DFT results

* tetragonal Ti4AgGa3 in #123: DFT (PBEsol) volume 15.4 Å³/atom
* tetragonal BaAu2O2 in #141: r2SCAN meta-GGA volume 19.1 Å³/atom
* monoclinic Sr4Ca2Cd3Sb6 in #6: r2SCAN+rVV10 volume 31.4 Å³/atom
* trigonal ordered ZnS0.5Se0.5 in #156: Stillinger-Weber (force field) volume 21.4 Å³/atom
* Au4Sb4P8IF47 in P1: HSE06+D3 volume 16.9 Å³/atom
* dinickel orthosilicate spinel: rigid-ion Morse (force field) volume 9.5 Å³/atom; vs measured: volume 9.30 Å³/atom (296 K, diffraction)
* monoclinic MnNi5 in #10: PET-OMat-S (machine-learned potential) volume 11.1 Å³/atom
* rhombohedral CuFe2S4 in #160: r2SCAN meta-GGA volume 15.5 Å³/atom
* rhombohedral YInTe2 in #166: r2SCAN+rVV10 volume 33.2 Å³/atom
* PtSe2 in P-3m1: optB86b-vdW volume 20.6 Å³/atom; vs measured: volume 20.18 Å³/atom (diffraction)
* rhombohedral AuOCl (gold(III) oxide chloride) in #148: r2SCAN+rVV10 volume 19.0 Å³/atom; vs measured: volume 18.98 Å³/atom (diffraction)
* orthorhombic MnFe2Pd2Ni7 in #25, biaxially strained by +3% in the (001) plane: MACE-MPA-0 (machine-learned potential) volume 12.4 Å³/atom
* cryolite-type Na3CuF6: r2SCAN+U volume 11.9 Å³/atom
* tetragonal Ti2Si2AsSe in #99: r2SCAN meta-GGA volume 15.9 Å³/atom
* hexagonal BaHOI in #186: DFT (PBEsol) volume 25.3 Å³/atom
* tetragonal Pt2CoAl3 in #123: r2SCAN-L volume 13.5 Å³/atom
* HgZn5S5Se in P3m1: HSE06 hybrid DFT volume 21.4 Å³/atom
* C2N4O4Te3 in C2/c, +2% uniaxial strain along [100]: rVV10 volume 17.5 Å³/atom
* orthorhombic BaSr2O3 in #71: r2SCAN meta-GGA volume 18.5 Å³/atom
* Mg24Zr5 in I-43m: r2SCAN meta-GGA volume 22.3 Å³/atom
* triclinic Hf2GeO2 in #2: r2SCAN meta-GGA volume 15.2 Å³/atom
* triclinic HgGaGeSi4As3 in #1: r2SCAN+rVV10 volume 22.2 Å³/atom
* rhombohedral Na2AgPuI6 in #146: r2SCAN+U volume 38.4 Å³/atom
* monoclinic C12H14CdCl4N2 in #14: r2SCAN+rVV10 volume 11.5 Å³/atom
* La2Fe2Si2N in C2/m: r2SCAN meta-GGA volume 18.2 Å³/atom
* CuZnP2O7 in C2/m: DFT (PBEsol) (remark: not the ground state) volume 10.9 Å³/atom
* trigonal Sr2Mg12In7 in #147: r2SCAN meta-GGA volume 25.9 Å³/atom
* monoclinic Ti3NbAl2Ru6 in #12: PET-OMat-S (machine-learned potential) volume 14.5 Å³/atom
* RbSbF6 in Fm-3m: DFT (PBEsol) volume 25.5 Å³/atom
* monoclinic TiTeSe4 in #12: r2SCAN+rVV10 volume 25.6 Å³/atom
* tetragonal Y2ScGe2 in #127: r2SCAN+D3(BJ) volume 22.6 Å³/atom
* hexagonal Hf3Si5 in #189: LAK volume 16.4 Å³/atom